Computed values

- SrCu2GeSe4 in P3121: DFT (r2SCAN) ρ 5.19 g/cm3, formation energy ΔE_cp relative to the most competing phases 20 meV per atom, E_coh 3.75 eV/atom; vs lab value: SrCu2GeSe4 (orthorhombic, Ama2): density = 5.279 g/cm³ (single crystal, from X-ray cell)
- V6GaAs in P4/mmm: r2SCAN+rVV10 ρ 6.92 g/cm3, formation energy ΔE_cp relative to the most competing phases 172 meV per atom, E_coh 4.69 eV/atom, density of states at the Fermi energy 0.89 per eV per atom
- Rb2ZrTe3 in P2_1/c: r2SCAN+rVV10 ρ 4.70 g/cm3, formation energy ΔE_cp relative to the most competing phases -30 meV per atom, E_coh 3.75 eV/atom
- Hf2CAs in P6_3/mmc: DFT (PBEsol) ρ 11.93 g/cm3, formation energy ΔE_cp relative to the most competing phases 11 meV per atom, density of states at the Fermi energy 0.62 per eV per atom
- Nb6Bi2O in P-4m2: r2SCAN+rVV10 ρ 10.20 g/cm3, formation energy ΔE_cp relative to the most competing phases 167 meV per atom, E_coh 5.79 eV/atom, density of states at the Fermi energy 0.23 per eV per atom
- Y3RuCu2 in P4/mmm: DFT (r2SCAN) ρ 6.71 g/cm3, formation energy ΔE_cp relative to the most competing phases 6 meV per atom, E_coh 4.69 eV/atom, density of states at the Fermi energy 0.57 per eV per atom
- Hf5Ge3 in P63/mcm: DFT (PBEsol) ρ 12.41 g/cm3, formation energy ΔE_cp relative to the most competing phases 2 meV per atom, density of states at the Fermi energy 0.39 per eV per atom
- Ti2Zn3Si in Pbam: DFT (r2SCAN) ρ 6.12 g/cm3, formation energy ΔE_cp relative to the most competing phases 83 meV per atom, E_coh 3.42 eV/atom, density of states at the Fermi energy 0.47 per eV per atom
- Rh31Sn in Pm-3m: DFT (r2SCAN) ρ 12.35 g/cm3, formation energy ΔE_cp relative to the most competing phases 14 meV per atom, E_coh 5.37 eV/atom, density of states at the Fermi energy 1.28 per eV per atom
- a-Li0.2Ta0.2O0.6: r2SCAN+rVV10 (remark: a learned potential made the glass) mass density 6.44 g/cm3
- V3W3Si2 in Pmm2: r2SCAN+rVV10 ρ 11.49 g/cm3, formation energy ΔE_cp relative to the most competing phases 32 meV per atom, E_coh 6.58 eV/atom, density of states at the Fermi energy 0.36 per eV per atom
- RaPo in Fm-3m: DFT (r2SCAN) ρ 7.12 g/cm3, formation energy ΔE_cp relative to the most competing phases -270 meV per atom, E_coh 3.59 eV/atom
- MoCu3 in P-1, without spin polarization: DFT (r2SCAN) ρ 9.41 g/cm3, E_coh 4.27 eV/atom, density of states at the Fermi energy 0.375 per eV per atom
- a-Al0.42B0.29Ca0.17Si0.12O1.475: r2SCAN+rVV10 (remark: a learned potential made the glass) mass density 2.632 g/cm3, Young's modulus E 84.000 GPa, average cation coordination number 4.327, average bond length 1.847 Å, ΔE_form -3.037 eV/atom
- Y2SiSe in I4_1/amd: DFT (r2SCAN) ρ 4.79 g/cm3, formation energy ΔE_cp relative to the most competing phases 12 meV per atom, E_coh 5.39 eV/atom, density of states at the Fermi energy 0.13 per eV per atom
- UCo2 in Fd-3m: DFT (PBEsol) ρ 14.94 g/cm3, average nearest-neighbor distance 2.548 Å, a-axis lattice constant 6.815 Å, average distance from the Co site to the atoms in its nearest-neighbour shell 2.588 Å; vs lab value: density = 13.83 g/cm³ (C15), a = 6.99 Å